We ran r²SCAN+rVV10 on Ruddlesden-Popper Ba2ZrO4 and found that its volume is 16.8 Å³/atom. In the lab, Ba2ZrO4 (I4/mmm) shows a volume of 17.16 Å³/atom (diffraction).

When the sodium silver gallium telluride NaAgGa2Te4 (space group I-4) is calculated with r2SCAN meta-GGA, the volume is 32.3 Å³/atom.

We ran r²SCAN+U on Ni8CrGe7Te8O48 (space group P312) and found that its volume is 10.6 Å³/atom.

We ran r2SCAN meta-GGA on CaCoPN (space group P4/nmm) and found that its energy of formation is -1.12 eV/atom.

When Cr4RuRh intermetallic (space group F-43m) is calculated with r2SCAN meta-GGA, the plasma frequency is 4.50 eV, the rms Fermi velocity is 3.51 ×10⁵ m/s and the resistivity times mean free path is 10.0 ×10⁻¹⁶ Ω m².

When the nickel cobalt oxide NiCoO2 (space group R-3m) (+2.4% equibiaxial strain in (0001)) is calculated with HSE06 hybrid DFT (remark: without LO-TO splitting), the top optical phonon is 772 cm-1.

When ReW/amorphous HfO2 is calculated with r2SCAN meta-GGA (remark: a learned potential made the glass), the work function of the parted electrode is 4.39 eV and the unrelaxed work of separation is 3.17 J/m².

We ran HSE06 with spin–orbit coupling on Zn0.5625Mg0.4375S0.375Te0.625/Cd0.375Mg0.625Se0.8125Te0.1875 on GaSb(001) and found that its electron barrier from the first layer into the second is -0.412 eV, its hole barrier from the first layer into the second is 0.548 eV, its theoretical first layer's gap is 2.137 eV and its theoretical second layer's gap is 2.273 eV.